Simulation summary

HSE06 hybrid DFT predicts that a Be-on-Si substitution complexed with a P-on-Si substitution in 4H-CSi (space group P63mc) (remark: at or just beyond a band edge in HSE06) has an E(+1/0) - E_VBM of -0.09 eV and a donor ionization energy (+1/0) of 3.23 eV.

HSE06 hybrid DFT gives RbBaBi (space group P4/nmm) a calculated lowest direct bandgap of 1.113 eV.

r2SCAN+rVV10 gives amorphous Ge46As5Sb19Te30 (remark: a learned potential made the glass) a vibrational specific heat (harmonic, T = 500 K) of 0.249 J/g·K and a vibrational specific heat (harmonic, T = 600 K) of 0.251 J/g·K.

r2SCAN+rVV10 predicts that Nb21S8(100) (I4/m) with a niobium diarsenide (10-1) (C2/m) overlayer has a work of separation W_sep of 2.53 J m⁻², a minimum distance across the interface d_min of 2.61 Å and a Φ(film) − Φ(substrate) of 1.12 eV.

r2SCAN meta-GGA predicts that hexagonal BaNi3 (space group P63/mmc) has a Ba 5p PDOS per atom integrated over occupied states of 6.0, a DOS-weighted average of E − EF over occupied Ba 5p states of -13.61 eV, a Ni 3d PDOS per atom integrated over occupied states of 8.9 and a DOS-weighted average of E − EF over occupied Ni 3d states of -1.64 eV.

r2SCAN meta-GGA gives the (100) surface of CoP2 (space group P21/c) (ending in P over Co) a work function Φ of 5.20 eV.

DFT (PBEsol) predicts that rhombohedral Ag3BaSi (space group R3m) has a lowest ω_opt(Γ) (< 0 if imaginary) of -25.86 cm-1.

HSE06 hybrid DFT predicts that SrCa7Co6Fe2O24 (space group Amm2) has a highest Fe on-site moment magnitude within atom-centered spheres of 3.26 μB, a highest Co on-site moment magnitude within atom-centered spheres of 2.97 μB and a highest O on-site moment magnitude within atom-centered spheres of 0.16 μB.

r2SCAN meta-GGA predicts that Y3Rh9Ga3Si2 (space group P-62m) has a perceptual lightness L* of 78, an a* of -1, a CIELAB b* (+ yellow, − blue) of 6 and a chroma in the CIE L*a*b* colour space of 6.

r2SCAN meta-GGA gives the 121Sb Mössbauer spectrum of orthorhombic Ga2Rh5Sb (space group Pbam) a Sb IS vs. InSb of 3.10 mm/s, a signed quadrupole coupling constant (QCC) of Sb of -4.88 mm/s, a Vzz at the Sb nucleus of 11.1 ×10²¹ V/m² and a η of the EFG at Sb of 0.01.

DFT (PBEsol) gives Li2Ga (space group Cmcm) a lowest ω_opt(Γ) (< 0 if imaginary) of 70.20 cm-1.

PET-OMat-S (machine-learned potential) predicts that tetragonal AlNi6Si (space group P4/mmm) has a mean atomic volume of 11.0 A^3/atom.

optB86b-vdW predicts that rhombohedral BiS3Si (space group R-3) has a density ρ of 4.56 g/cm³ and an E_compound − E_competing phases of 30 meV/atom.

r2SCAN+U gives monoclinic Ba2O5Pu (space group C2/c) an O 2p PDOS per atom integrated over occupied states of 4.8 and a centre of gravity of the occupied O 2p states with respect to the top of the valence band of -2.41 eV.

r2SCAN meta-GGA predicts that monoclinic BaS2Sn (space group P21/c) has a ΔEf of -1.51 eV/atom.

r2SCAN meta-GGA gives monoclinic As6Ca3ScZr2 (space group C2/m) a Ca-3d N(EF) per eV per Ca atom of 0.098, a Sc-3d N(EF) per eV per Sc atom of 0.11, a Zr-4d N(EF) per eV per Zr atom of 0.13, an As-4s N(EF) per eV per As atom of 0.002 and an As-4p N(EF) per eV per As atom of 0.31.

r2SCAN meta-GGA predicts that the rhombohedral Ir3Sc4Zn(01-12) surface (space group R-3m) (terminated by half a plane of Ir, with 2 Sc beneath) has a surface relaxation Δz of the outer Ir atoms (relative to the slab center, outward positive) of -0.39 Å.

r2SCAN with the coupling to phonons predicts that tetragonal CuGa2Ti (space group P4/mmm) has a Sommerfeld constant from r2SCAN with any spin-orbit coupling correction included of 4.36 mJ/(mol K²).

RPBE gives B2 RuTi (space group Pm-3m) a ΔEf of -0.74 eV/atom. When it is measured, the formation enthalpy is -154 kJ/mol (by calorimetry).

HSE06 + spin-orbit coupling predicts that electrons in AlAsO3 (space group R-3) has a thermopower at room temperature for a doping level of 1e+18 cm⁻³ of -686 uV/K, a thermopower at room temperature for a doping level of 1e+19 cm⁻³ of -488 uV/K, a thermopower at room temperature for a doping level of 1e+20 cm⁻³ of -291 uV/K and a thermopower at room temperature for a doping level of 1e+21 cm⁻³ of -104 uV/K.

r2SCAN meta-GGA predicts that Ti10Sn3Bi3 (space group P-62m) has a Vzz at the Sn nucleus of 15.1 ×10²¹ V/m², a η of the EFG at Sn of 0.71, a Vzz at the Bi nucleus of -30.2 ×10²¹ V/m², a η of the EFG at Bi of 0.46, a Bi NQCC (absolute value) of 308 MHz and a frequency of the uppermost Bi NQR line of 50.4 MHz.

r2SCAN meta-GGA predicts that rhombohedral Cl6CsNa2Sc (space group R3) has a lowest ω_opt(Γ) (< 0 if imaginary) of 30.65 cm-1, an average electronic part of the relative permittivity of 2.646, an orientationally averaged refractive index in the long-wavelength limit of 1.627 and a birefringence Δn (ne − no) of -0.007.

PET-OMATPES (a learned potential that was trained on r2SCAN), at its own relaxed structure and not DFT's gives CsCl-type NiTi a ΔEf of -0.33 eV/atom. Experimentally, NiTi (Pm-3m) has a formation enthalpy of -15.9 kcal/mol (CsCl type, 298 K).

r2SCAN meta-GGA gives rhombohedral CdMgS2 (space group R3m) an electron band mass of 0.23 m₀.

a learned potential, on slabs that it relaxed and DFT didn't gives La3Mg3HfTaO12 (space group Ia-3) an area-weighted surface energy of the Wulff shape (MLIP-relaxed slabs, no DFT relaxation) of 1.64 J m⁻², a surface area share of the dominant form in the equilibrium morphology (slabs relaxed by ML potential, not DFT) of 41 %, a flatness of the equilibrium crystal shape from slabs relaxed with a machine-learning potential rather than DFT of 1, an elongation of the Wulff polyhedron based on surface slabs relaxed by a machine-learned force field instead of DFT of 1 and a Wulff shape sphericity (MLIP-relaxed slabs, no DFT relaxation) of 0.97.

DD-RSH-CAM gives orthorhombic K2O (space group Pnma) a calculated difference between the lowest direct and fundamental band gaps (E_dir − Eg) in DD-RSH-CAM of 0.00 eV.

r2SCAN with HSE06 band edges gives Cl on O's site in SrSc2(SeO3)4 (space group P-1) (site 2i at 0.15 0.65 0.9) an E(+1/0) - E_VBM of 2.82 eV, a donor ionization energy (+1/0) of 2.81 eV, an acceptor ionization energy (0/−1) of 3.17 eV and an E_CBM - E(0/−1) of 2.46 eV.

r2SCAN+rVV10 gives rhombohedral BiRh3S6 (space group R-3) a mean atomic volume of 20.8 A^3/atom.

r2SCAN meta-GGA predicts that hexagonal EuH9Re (space group P63/mmc) has a me* (∥ ab) of 1.6 m₀ and an electron effective mass along [001] of 0.85 m₀.

DFT (PBEsol) gives monoclinic CdTe3Zn2 (space group Cc) a lowest ω_opt(Γ) (< 0 if imaginary) of 35.13 cm-1.

r2SCAN meta-GGA gives orthorhombic Ge2Y (space group Cmcm) a perceptual lightness L* of 75, an a* of 4, a CIELAB b* (+ yellow, − blue) of 3 and a chroma in the CIE L*a*b* colour space of 5.

SOGGA11 predicts that rhombohedral Al3As3Ga4Sb4 (space group R3m) has a calculated energy gap of 0.00 eV.